Calculated properties

Tl9BiTe6 [I4/m]
functional: HSE
computed E$_{g}$^dir: 0.89 eV

LaAg$_{3}$ [P6$_{3}$/mmc]
functional: r²SCAN
⟨V$_{Bader}$⟩(La): 23.2 Å^3
⟨V$_{Bader}$⟩(Ag): 23.2 Å^3

LiMn(SO$_{4}$)(OH) [P2$_{1}$/c]
functional: r2SCAN+U
first-neighbor distance r(H–O): 0.97 Å
first-neighbor distance r(S–O): 1.47 Å
first-neighbor distance r(Li–O): 1.95 Å
first-neighbor distance r(Mn–O): 2.13 Å

Ba$_{2}$Pd$_{4}$Zn$_{3}$Sn [P-4m2]
functional: r²SCAN
Fermi-level DOS projected onto Ba 5d orbitals (per eV per Ba atom): 0.61
Fermi-level DOS projected onto Pd 4d orbitals (per eV per Pd atom): 0.25
Fermi-level DOS projected onto Zn 3d orbitals (per eV per Zn atom): 0.007
Fermi-level DOS projected onto Sn 5s orbitals (per eV per Sn atom): 0.043
Fermi-level DOS projected onto Sn 5p orbitals (per eV per Sn atom): 1.00

K2NiF4-type Sr$_{2}$RuO$_{4}$
functional: vdW-DF3-opt2
cell parameter a: 3.853 Å
unit-cell parameter c: 12.777 Å
experimental value: a = 3.887, c = 12.747 Å (diffraction)

Y(BH4)3 [Fm-3c], Be on B's site
functional: r2SCAN with HSE06 band edges
(-1/+1) defect level above the top of the valence band: 3.90 eV
(-1/+1) defect level below the bottom of the conduction band: 1.99 eV

InAl$_{3}$As$_{4}$ [P-43m], [001] axis strained uniaxially by +1.6%
functional: HSE
computed minimum direct energy gap: 2.144 eV

Sr4As2O [I4/mmm], C on As's site, in the growth that favours it most
functional: r2SCAN+rVV10 with HSE06 band edges
defect formation energy E^f for a mid-gap Fermi level: 2.58 eV

Cs$_{2}$InBi$_{2}$ [C2/m]
functional: r2SCAN+rVV10
In-site V$_{zz}$: 2.70 ×10²¹ V/m²
quadrupole asymmetry parameter for indium: 0.95
size of the In NMR quadrupolar coupling C$_{Q}$: 50.4 MHz
highest zero-field quadrupole resonance frequency of the In nuclei: 7.75 MHz

LiRa$_{2}$AtO$_{6}$ [Fm-3m]
functional: r²SCAN
electron effective mass m$_{n}$* (density of states): 0.51 m0
electron effective density of states (Nc) at room temperature: 9.2e+18 per cm³
energy difference between the first and second conduction bands: 4.61 eV
m$_{h}$: 2.8 m0
density of states effective mass of holes: 11 m0
effective density of states in the valence band at room temperature: 9.2e+20 per cm³

Ba$_{8}$PdSn$_{2}$ [C2/m]
functional: r²SCAN
net magnetization: 0.1 μB/atom

monolayer GaS on ZrSiSe
functional: r2SCAN+rVV10
ideal work of separation (unrelaxed): 0.244 J/m²
interlayer distance: 3.43 Å
contact work function: 4.89 eV
vacuum level with the sheet relative to that without it: -0.00945 eV

clausthalite (PbSe)
functional: r2SCAN+rVV10
Kurtz–Perry effective second-harmonic generation coefficient d$_{KP}$: 0.00 pm/V
maximum SHG coefficient d for parallel pump and harmonic polarizations: 0.00 pm/V

LaCrSbO$_{6}$ [Cc]
functional: r2SCAN+U
average Bader charge of La: 2.31 e
average Bader charge of Cr: 2.10 e
average Bader charge of Sb: 3.05 e
average Bader charge of O: -1.24 e

La$_{2}$GdAuO$_{6}$ [P-1]
functional: r²SCAN
gadolinium 4f occupation number per atom: 7.1
VBM-referenced center of mass of the occupied Gd 4f partial DOS: -2.57 eV
gold 5d occupation number per atom: 8.7
VBM-referenced center of mass of the occupied Au 5d partial DOS: -3.86 eV
oxygen 2p occupation number per atom: 4.8
VBM-referenced center of mass of the occupied O 2p partial DOS: -1.96 eV

TiIrAuZn [P4mm]
functional: r²SCAN
ε″ (interband, 0.5 eV): 52
ε″ (interband, 0.75 eV): 43
ε″ (interband, 1 eV): 31
ε″ (interband, 1.25 eV): 36
ε″ (interband, 1.5 eV): 26
ε″ (interband, 2 eV): 22

Ti$_{2}$Si$_{2}$O$_{7}$ [C2/m]
functional: GGA-PBEsol
cell parameter a: 6.314 Å
unit cell dimension b: 8.076 Å
unit-cell parameter c: 4.818 Å
D$_{calc}$: 3.641 g cm⁻³
nearest-neighbor distance averaged over all atoms: 1.700 Å
∠(a, c) of the conventional cell: 101.6 degrees

Pd4Cu5As [C2/m]
functional: r²SCAN
As-site V$_{zz}$: 8.58 ×10²¹ V/m²
quadrupole asymmetry parameter for arsenic: 0.54
size of the As NMR quadrupolar coupling C$_{Q}$: 64.5 MHz
highest zero-field quadrupole resonance frequency of the As nuclei: 33.8 MHz

Ni$_{5}$Pt$_{2}$ [C2/c]
functional: r²SCAN
shortest Ni–Ni distance: 2.46 Å
first-neighbor distance r(Ni–Pt): 2.51 Å

Ca$_{0.5}$Pb$_{0.5}$Hf$_{0.75}$Ti$_{0.25}$O$_{3}$/BiLuO$_{3}$ heterostructure grown on LaAl$_{0.25}$Lu$_{0.75}$O$_{3}$(001)
functional: a dielectric-dependent hybrid+SOC
remark: this method failed a lab check: barrier for electrons
CBO (BiLuO$_{3}$ relative to Ca$_{0.5}$Pb$_{0.5}$Hf$_{0.75}$Ti$_{0.25}$O$_{3}$): 0.220 eV

Ag$_{2}$Al$_{2}$Te$_{3}$S [C2], F$_\text{S}$, Δμ at the growth limit of lowest defect ΔH$_{f}$
functional: r2SCAN+rVV10 with HSE06 band edges
formation energy (charge +1, Fermi level at VBM): 0.90 eV
formation energy (charge 0, Fermi level at VBM): 2.41 eV
formation energy (charge -1, Fermi level at VBM): 3.00 eV

amorphous B$_{0.9}$Mg$_{0.1}$O$_{1.45}$ on GaN
functional: r2SCAN with hybrid band edges
remark: a learned potential made the glass
VBO (GaN relative to B$_{0.9}$Mg$_{0.1}$O$_{1.45}$): 1.983 eV

Ca$_{3}$NBi [P6$_{3}$/mmc], in the Ca$_{3}$NSb lattice
functional: PET-MAD-S 1.6 (machine-learned potential)
remark: without LO-TO splitting
highest-frequency Γ mode without LO–TO splitting: 626 cm^-1

Sr$_{2}$VN$_{3}$ [C2/c]
functional: r²SCAN
splitting of the top two valence bands: 0.00 eV